r2SCAN meta-GGA gives Rh5IrZn4 (space group P4/mmm) an interband imaginary permittivity ε″ at 3 eV of 14 and an interband imaginary permittivity ε″ at 5 eV of 5.4. r2SCAN meta-GGA gives LaMgNi₂Ge₂ (space group #164) a colour parameter L* of 69, a redness (a*) of 2, a yellowness (b*) of -1 and a colour coordinate C* (CIELAB) of 2. HSE06 hybrid DFT gives Ba₃Ga₂Te₆ (space group #15) a calculated energy gap of 1.9 eV. HSE06 hybrid DFT predicts that CaCePt2As2 (space group P-3m1) has a calculated energy gap of 0.0 eV. r²SCAN + spin-orbit coupling gives RuBr3 (space group Pmmn) (remark: The undoped crystal's own electrons and holes change the coefficient by 10 μV/K or more up to 10²⁰ per cm³ at 300 K, up to 10²¹ at 600 K and up to 10²¹ at 900 K, and the second set's often at heavier doping and lower temperature too. Those values, of which some even have their sign reversed, hang on the gap, and on giving electrons and holes the same relaxation time. r2SCAN usually makes a gap too narrow. HSE06 gives these bands a gap of 1.11 eV; The holes are so heavy that they may hop rather than move in bands, which the calculation assumes) an undoped electrical conductivity over relaxation time along the c axis at 300 K of 0.27 ×10¹⁸ per Ω m s, an undoped electrical conductivity over relaxation time along the c axis at 600 K of 2.0 ×10¹⁸ per Ω m s and an undoped electrical conductivity over relaxation time along the c axis at 900 K of 3.6 ×10¹⁸ per Ω m s. r2SCAN meta-GGA gives an isolated Al solute atom in Ni₂P (dinickel phosphide) (space group #189) (remark: it replaces P) a ΔH_sol at saturation of 0.34 eV and a solute relaxation volume of 2.1 Å³ per solute atom. rigid-ion Morse (force field) predicts that rock-salt calcium oxide (space group #225) ((110) plane strained biaxially by -1%) has a lowest optical phonon frequency at Γ (imaginary shown as negative) of 388.2 cm^-1. r2SCAN meta-GGA gives HfPt₉Al₂ (space group #123) an absorptive part ε2 of the interband dielectric function averaged from 800 to 2500 nm of 26. r²SCAN + spin-orbit coupling predicts that electrons in Mg2Rh5BeB2 (space group P4/mbm) (remark: The undoped crystal's own electrons and holes change the coefficient by 10 μV/K or more up to 10²¹ per cm³ at 300 K, up to 10²¹ at 600 K and up to 10²¹ at 900 K, and the second set's often at heavier doping and lower temperature too. Those values, of which some even have their sign reversed, hang on the overlap, and on giving electrons and holes the same relaxation time. r2SCAN can close a real gap) has a Seebeck coefficient α for a doping density of 1e+18/cm³ at 600 K of 4 uV/K, a Seebeck coefficient α for a doping density of 1e+19/cm³ at 600 K of 4 uV/K, a Seebeck coefficient α for a doping density of 1e+20/cm³ at 600 K of 4 uV/K and a Seebeck coefficient α for a doping density of 1e+21/cm³ at 600 K of 5 uV/K. r2SCAN meta-GGA predicts that La₄Pd₃Ga (space group #25) has an average Bader charge of La of 1.34 e, an average Bader charge of Pd of -1.41 e and an average Bader charge of Ga of -1.13 e. DFT (PBEsol) gives Rb2NaLiZn2Se4 (space group C222) a lowest optical phonon frequency at Γ (imaginary shown as negative) of 51.79 cm^-1. r2SCAN meta-GGA predicts that BeCu₂PbSe₄ (space group #40) has a density of states N(E) averaged over approximately EF ± 0.4 eV of 0.400 states/eV per atom and a relative energy E_rel (reference: I4̄2m ordering) of 22.60 meV atom⁻¹. r²SCAN with HSE06 band edges gives interstitial Zr in Sr2Zr3O8 (space group C2/m) (in the growth that favours it most) a ΔEf(q = +4) with the Fermi energy at the VBM of -13.72 eV, a ΔEf(q = +3) with the Fermi energy at the VBM of -9.78 eV, a ΔEf(q = +1) with the Fermi energy at the VBM of -0.42 eV, a ΔEf(q = 0) with the Fermi energy at the VBM of 4.34 eV, a ΔEf(q = -1) with the Fermi energy at the VBM of 9.42 eV and a ΔEf(q = -2) with the Fermi energy at the VBM of 15.03 eV. vdW-DF2 gives vanadium-site Ti in scheelite lutetium orthovanadate (sublattice concentration 1/4) a total spin moment per cell of 1 μ_B and a maximum spin magnetic moment on a single atom of 0.126 μ_B. r²SCAN and r²SCAN+rVV10 gives SrAu2GeS4 (space group I222) a static dielectric constant κ of 14. r²SCAN with HSE06 band edges gives interstitial O in beta-Si3N4 (space group P63/m) (in the growth that favours it most) an energy of defect formation with the Fermi level at the gap centre of 4.80 eV. r2SCAN meta-GGA predicts that Pd₂Pt₅Cu (space group #139) has an unscreened Drude plasma energy of 5.55 eV, a smallest principal value of unscreened ħω_p of 4.84 eV, a plasmonic FOM (−Re ε/Im ε) at 633 nm of 0.96, an opaque-surface solar absorptance α_sol of 22 %, a daylight transmittance of a 10 nm film of 19 % and an energy width ΔE of the hyperbolic window of 0.00 eV. r2SCAN meta-GGA gives the 121Sb Mössbauer spectrum of Hf4Ni2SbP (space group Pm) a Sb IS vs. InSb of 2.40 mm/s, a quadrupolar coupling constant at the Sb nucleus of -1.33 mm/s, a Vzz(Sb) of 3.03 ×10²¹ V/m² and a Sb quadrupolar asymmetry parameter ηQ of 0.10. HSE06 hybrid DFT predicts that the In₀.₂₅Ga₀.₇₅N/GaN(0001) heterojunction with an interfacial As_N defect (2.85 x 10^14 cm^-2) has an energy change on moving the impurity from the main interface site to the N site in the bulk of GaN of 0.46 eV, an energy change on moving the impurity from the main interface site to the N site in the first atomic layer of In₀.₂₅Ga₀.₇₅N of 0.00 eV and an energy change on moving the impurity from the main interface site to the N site in the bulk of In₀.₂₅Ga₀.₇₅N of 0.14 eV. GLLB-SC predicts that BeCdZnSe₃ (space group #44) (under uniaxial strain of -2.4% in the [010] direction) has a calculated Eg^dir of 2.340 eV. r²SCAN+rVV10 gives Y₃O₄ (space group #164) a calculated energy gap of 0.0 eV. r²SCAN + spin-orbit coupling predicts that Pd₇Pt₄Cu (space group #164) has a m_orb(Cu) for M ∥ c of 0.001 μ_B and an orbital moment μL of Cu for spins parallel to the a axis of 0.003 μ_B. r2SCAN meta-GGA gives Ca2LaAu2 (space group P4/mbm) a free-carrier plasma frequency of 2.81 eV, a Fermi velocity vF (rms) of 3.45 ×10⁵ m/s, a ρ0λ product of 23.9 ×10⁻¹⁶ Ω m², a lowest Drude plasma frequency of 2.53 eV, a highest plasma frequency ωp in any direction of 3.30 eV and a resistivity × MFP along the best axis of 18.4 ×10⁻¹⁶ Ω m². r2SCAN meta-GGA predicts that Ba₂Ga₇Sn (space group #115) has a calculated energy gap of 0.0 eV. r2SCAN meta-GGA gives ScZnGe (space group #62) a free-carrier plasma frequency of 3.12 eV, a Fermi velocity vF (rms) of 3.21 ×10⁵ m/s, a ρ0λ product of 17.8 ×10⁻¹⁶ Ω m², a lowest Drude plasma frequency of 2.89 eV, a highest plasma frequency ωp in any direction of 3.36 eV and a resistivity × MFP along the best axis of 15.5 ×10⁻¹⁶ Ω m². HSE06 hybrid DFT predicts that BaTeO₃ (barium tellurite) (space group #14) has a calculated energy gap of 5.1 eV. In the lab, it shows a band gap of 4.2 eV (powder, diffuse reflectance). r²SCAN+rVV10, against HSE06's band edges gives Ga-site Ni in Ga₂Te₃ (gallium(III) telluride) (space group #9) an acceptor ionization energy of 0.29 eV, a trap depth of the deepest defect level, relative to the nearest band edge of 0.30 eV, a defect emission peak energy of 0.90 eV and a classical capture barrier of 1.31 eV. r2SCAN meta-GGA gives Zn on Si's site next to interstitial C in diamond cubic Si (space group Fd-3m) (remark: Zn_Si–C_i(+1) can rearrange into a lower defect; Zn_Si–C_i(+1) has rearranged away from the named sites; the host may rearrange around Zn_Si–C_i(+1); Zn_Si–C_i can rearrange into a lower defect) an Eb (isolated defects minus complex) for Zn_Si⁰ + Cᵢ⁺¹ -> (Zn_Si–Cᵢ)⁺¹ of 1.38 eV. r²SCAN+rVV10 predicts that Pm-3m ZrIr3(100) on Pnma Cs2S(001) has a shortest nearest-neighbor distance across the interface of 2.36 Å and an interfacial dipole of 3.71 eV. r2SCAN meta-GGA predicts that Zr2Fe3Si (space group P63/mmc) has a total magnetic moment per atom of 0.7 μB per atom. r2SCAN meta-GGA gives AcP₃O₉ (space group #20) a calculated energy gap of 6.1 eV. r²SCAN+SOC gives MnSeS (space group #156) (periodic 1/1 multilayer) a density of states N(E) averaged over approximately EF ± 0.4 eV of 0.227 states/eV per atom, a maximum spin magnetic moment on a single atom of 3.307 μ_B and a maximum absolute site-resolved orbital moment m_orb of 0.012 μ_B.